{"compound": "SiH3F (fluorosilane)", "space_group": "#36", "method": "r2SCAN", "calculated least direct gap [eV]": 6.57}
{"compound": "Li2N2Ti", "space_group": "#164", "method": "HSE06", "calculated least direct gap [eV]": 2.59}
{"compound": "Cl5Na4Tl", "space_group": "#63", "method": "r2SCAN+rVV10", "calculated least direct gap [eV]": 2.51}
{"compound": "N4Si2W", "space_group": "#194", "method": "HSE06", "calculated least direct gap [eV]": 3.00}
{"compound": "trechmannite AgAsS2", "method": "r2SCANh", "calculated least direct gap [eV]": 2.50, "density [g/cm³]": 4.63, "energy above competing phases [meV/atom]": -11, "experiment": "density = 4.7 g/cm³ (trechmannite); AgAsS2 (phase not stated): smallest direct gap = 2.14 eV (293 K, photoconductivity spectral maximum)"}
{"compound": "CaSiF6 (calcium hexafluorosilicate)", "space_group": "#225", "method": "PBE0", "calculated least direct gap [eV]": 10.45, "density [g/cm³]": 2.46, "energy above competing phases [meV/atom]": -68, "experiment": "CaSiF6 (phase not stated): density = 2.66 g/cm³ (291 K)"}
{"compound": "BBe2CuS4", "space_group": "#31", "method": "HSE06", "calculated least direct gap [eV]": 3.85, "density [g/cm³]": 3.21, "energy above competing phases [meV/atom]": 2}
{"compound": "NaErCl4", "space_group": "P2/c", "method": "HSE06", "remark": "4f levels left out", "calculated least direct gap [eV]": 6.43}
{"compound": "Cl3Mg2MnN", "space_group": "#156", "method": "r2SCAN", "calculated least direct gap [eV]": 0.71}
{"compound": "Sr2BiGaO6", "space_group": "I4/m", "method": "HSE06", "calculated least direct gap [eV]": 1.82}
{"compound": "ThMn2SiAs4", "space_group": "I-42m", "method": "HSE06", "calculated least direct gap [eV]": 0.68}
{"compound": "Ac2Ba3Sb2Se3", "space_group": "#160", "method": "HSE06", "calculated least direct gap [eV]": 0.87}
{"compound": "K4CaZnO4", "space_group": "I222", "method": "HSE06", "calculated least direct gap [eV]": 3.77}
{"compound": "Hg4CdO5", "space_group": "Imm2", "method": "HSE06+D3", "calculated least direct gap [eV]": 1.99, "density [g/cm³]": 10.80, "energy above competing phases [meV/atom]": 43}
{"compound": "S2TeTl2", "space_group": "#44", "method": "HSE06", "calculated least direct gap [eV]": 0.80}
{"compound": "monoclinic sodium hexafluoroferrate", "method": "PBE", "calculated least direct gap [eV]": 1.70}
{"compound": "AlI3Li2Te", "space_group": "#8", "method": "HSE06", "calculated least direct gap [eV]": 3.38}
{"compound": "Li4MnO8V", "space_group": "#216", "method": "HSE06", "calculated least direct gap [eV]": 2.05}
{"compound": "AlO3Sb", "space_group": "#148", "method": "HSE06", "calculated least direct gap [eV]": 4.67}
{"compound": "NaOsAlH6", "space_group": "P312", "method": "HSE06", "calculated least direct gap [eV]": 3.54}
{"compound": "Ca2PbSe4Sn", "space_group": "#65", "method": "HSE06", "calculated least direct gap [eV]": 0.44}
{"compound": "GeI3", "space_group": "R-3", "method": "HSE06", "calculated least direct gap [eV]": 0.54}
{"compound": "BN2NaSr", "space_group": "#39", "method": "HSE06", "calculated least direct gap [eV]": 3.63}
{"compound": "Sr4NI5", "space_group": "C2/m", "method": "HSE06", "calculated least direct gap [eV]": 3.17}
{"compound": "KB5C", "space_group": "Pm", "method": "r2SCAN", "calculated least direct gap [eV]": 1.29}
{"compound": "As2Mn2Ra", "space_group": "#139", "method": "r2SCAN+rVV10", "calculated least direct gap [eV]": 0.85}
{"compound": "CaF3Li", "space_group": "#62", "method": "HSE06", "calculated least direct gap [eV]": 10.51}
{"compound": "ICl (iodine monochloride)", "space_group": "#63", "method": "HSE06", "calculated least direct gap [eV]": 2.46}
{"compound": "AlF6NaTl2", "space_group": "#225", "method": "HSE06", "calculated least direct gap [eV]": 5.60}
{"compound": "tetragonal indium monotelluride", "space_group": "#140", "method": "HSE06", "calculated least direct gap [eV]": 0.38, "experiment": "band gap = 0.4 eV (tetragonal TlSe-type, 77 K, scanning tunnelling spectroscopy)"}
{"compound": "I3RbSr", "space_group": "#161", "method": "HSE06", "calculated least direct gap [eV]": 5.00}
{"compound": "HHoMgO2", "space_group": "#160", "method": "HSE06", "remark": "4f levels left out", "calculated least direct gap [eV]": 5.41}